Hg₂CeCs₂S₅ (P2/c) by r2SCAN+rVV10 → energy above hull 9 meV/atom, cohesive energy 3.51 eV/atom, density 5.38 g/cm³, formation energy with spin-orbit coupling -1.239 eV/atom
ordered Cs₀.₅K₀.₅C (Pnma) by r²SCAN → shear modulus 7.3 GPa, Young's modulus 19.5 GPa, Poisson ratio 0.34, density 2.99 g/cm³, hydrostatic bulk modulus 19.4 GPa, universal anisotropy index 0.22
YNa₂AsO₄ (P2/m) by OFR2 → formation energy -2.02 eV per atom
CsAlBiH (P3m1) by HSE06 → theoretical band gap 1.15 eV
WSi₂O₆ (C2/c) by r2SCAN+U → density 5.02 g/cm³
ZnMoZr₂ (P4/mmm) by r²SCAN → mean Bader charge (Zr) 1.12 e, mean Bader charge (Mo) -1.22 e, mean Bader charge (Zn) -1.02 e
MgSO (Imm2) by r²SCAN → formation energy -1.36 eV per atom
Nb₁₅K₄O₂₄ (C2/m) by r²SCAN → density 5.71 g/cm³, energy above competing phases 39 meV/atom, cohesive energy 6.40 eV/atom, states at Fermi level 0.23 per eV per atom
ScLiSi₂O₆ pyroxene (C2/c) by r²SCAN → electron Frohlich coupling 6.27, mean longitudinal polar phonon 85 meV
SiO₂ (silicon(IV) oxide) (P1) by non-SCC DFTB (tight binding) → volume 16.2 Å³ per atom; vs lab value: volume = 14.74 Å³/atom (diffraction)
CuPdSrSb₂ (P4/nmm) by r²SCAN → permittivity at 633 nm (ε1) -0.01, permittivity at 633 nm (ε2) 5.1
TeO₂ (tellurium(IV) oxide) (Ima2) by r²SCAN → hole Frohlich coupling 3.83, hole polaron binding 250 meV, mean longitudinal polar phonon 62 meV
MnLiP (P4/nmm) by HSE06 → formation energy -0.78 eV per atom
PtLaRa₂O₆ (Fm3̄m) by r²SCAN → Curie temperature 175 K, mean field temperature 221 K, Curie Weiss temperature 221 K, magnon bandwidth 155 meV
Ta₂O₅(100)–Ag(111) interface by r2SCAN+rVV10 (remark: this method failed a lab check: a work of adhesion's change between two substrates) → work of separation 0.630 J/m², work of adhesion (at most twice the metal's surface energy) 0.629 J/m², contact angle 119 degrees
NH₄BAsO₄F (Cc), p-type transport by r2SCAN + spin-orbit coupling (remark: The holes are so heavy that they may hop rather than move in bands, which the calculation assumes) → Seebeck coefficient at 900 K (doping 1e+18 per cm³) 906 μV/K, Seebeck coefficient at 900 K (doping 1e+19 per cm³) 708 μV/K, Seebeck coefficient at 900 K (doping 1e+20 per cm³) 510 μV/K, Seebeck coefficient at 900 K (doping 1e+21 per cm³) 312 μV/K
PtCoCa₂N (P4/mmm) by PBEsol → lattice constant a 4.936 Å, lattice constant c 3.446 Å, density 6.887 g/cm³, mean distance to the nearest neighbour 2.278 Å
Pd(111)/Pt(111) interface by r2SCAN+rVV10 → work of separation 4.13 J/m², shortest distance across 2.74 Å, contact potential -0.562 eV
Pu₂PdCsS₄ (Cmcm) by r²SCAN → magnetisation 0.52 T, spin polarisation at Fermi level 77 %
Y₄CAsSe₂ (P2/m) by r²SCAN → absorption of a small sphere in water (400 to 700 nm) 11 μm²/μm³, absorption of a small sphere in water (700 to 1350 nm) 12 μm²/μm³
RuMgY₂ (P4/mmm) by r²SCAN → mean interband ε2 from 800 to 2500 nm 28
YPoI (Pmmn) by r2SCAN+rVV10 → electrons per atom (filled shells, Y 4d) 1.8, electrons per atom (filled shells, Po 6p) 4.5, band centre from the valence band top (filled shells, Po 6p) -1.86 eV, electrons per atom (filled shells, I 5p) 5.3, band centre from the valence band top (filled shells, I 5p) -2.63 eV
Fr5AgO2Te (P4/mmm) by r2SCAN+rVV10 shifted to the HSE06 gap → refractive index at long wavelengths 1.97, electronic permittivity 3.88, refractive index at 589 nm 2.08, birefringence at long wavelengths 0.062, birefringence at 589 nm 0.086, onset of direct absorption at 1 per μm 2.81 eV
AuAsO2 (P21/m), -0.8% biaxial strain in the (001) plane by r²SCAN (remark: doubtful: this method may have relaxed the cell to another structure than the given one) → theoretical smallest direct gap 2.121 eV
MnGdTlSe₃ (Cmcm) by r2SCAN+rVV10 → electrons per atom (filled shells, Tl 6s) 1.9, band centre from the valence band top (filled shells, Tl 6s) -4.42 eV, electrons per atom (filled shells, Tl 6p) 0.9, electrons per atom (filled shells, Gd 5d) 1.9, electrons per atom (filled shells, Gd 4f) 7.1, band centre from the valence band top (filled shells, Gd 4f) -4.72 eV
PdPtGeSi (Pm), +2% uniaxial deformation along [001] by r²SCAN → volume 15.7 Å³ per atom
InBF₄ (indium(I) tetrafluoroborate) (Pmn2₁), p-type transport by r2SCAN + spin-orbit coupling → Seebeck coefficient at 900 K (doping 1e+18 per cm³) 838 μV/K, Seebeck coefficient at 900 K (doping 1e+19 per cm³) 640 μV/K, Seebeck coefficient at 900 K (doping 1e+20 per cm³) 442 μV/K, Seebeck coefficient at 900 K (doping 1e+21 per cm³) 242 μV/K
ZnGa₂S₄(100) covered by CaTiO₃(010) by r2SCAN+rVV10 with HSE06 band edges → valence offset (film less substrate) 2.12 eV, conduction offset (film less substrate) 2.47 eV
Sr2InSnO6 (P21/c) by r²SCAN → field gradient Vzz (Sr) -4.62 ×10²¹ V/m², field gradient's asymmetry (Sr) 0.33, quadrupole coupling size (Sr) 34.1 MHz, highest NQR line (Sr) 5.63 MHz, field gradient Vzz (In) 1.33 ×10²¹ V/m², field gradient's asymmetry (In) 0.45
HfSnSi₂O₈ (Cmm2) by PET-OMAD-S (machine-learned potential) → volume 10.0 Å³ per atom
BiSr₄NTe (P4/nmm), temperature: 600, bands: hse06, carriers: holes, doping: 19 by perturbation theory (r2SCAN) → electronic permittivity, as AMSET was given it 7.0
CsLiAmO3 (Cmcm) by r²SCAN → states at the Fermi level 0.30 per eV per atom